Simulation summary

VCr₂Ni₉ (No. 123) by r2SCAN + SOC => MAE per unit volume -0.091 MJ/m³, MCA energy -0.037 meV per magnetic atom, magnetization due to electron spin 0.48 T
AgCrHfS4 (Imma) by r2SCAN + SOC => MAE per unit volume 0.036 MJ/m³
MnCo3 (I4/mmm) by r2SCAN + SOC => MAE per unit volume -0.28 MJ/m³, MCA energy -0.020 meV per magnetic atom, magnetization due to electron spin 2.29 T; vs experiment: Co0.75Mn0.25 (alloy, Fm-3m): saturation moment per atom 0.5 μB (magnetisation)
FePd2Au2 (I4/mmm) by r2SCAN + SOC => MAE per unit volume -1.36 MJ/m³, MCA energy -0.66 meV per magnetic atom
Hf₆MnTe₂ (No. 189) by r2SCAN + SOC => MAE per unit volume -2.45 MJ/m³, MCA energy -2.8 meV per magnetic atom, magnetization due to electron spin 0.12 T
Cr₃Rh₂Ir₃ (No. 71) by r2SCAN + SOC => MAE per unit volume 6.68 MJ/m³, magnetocrystalline anisotropy field μ₀H_A 73 T, dimensionless magnetic hardness (κ) 12.58, theoretical maximum energy product 11 kJ/m³, magnetization due to electron spin 0.23 T
Co₁₄NiGe (No. 38) by r2SCAN + SOC => MAE per unit volume 0.13 MJ/m³, MCA energy 0.0095 meV per magnetic atom, dimensionless magnetic hardness (κ) 0.24, theoretical maximum energy product 234 kJ/m³, magnetization due to electron spin 1.69 T
Co₂Pt (No. 141) by r2SCAN + SOC => MAE per unit volume -5.72 MJ/m³, MCA energy -0.67 meV per magnetic atom, magnetization due to electron spin 1.31 T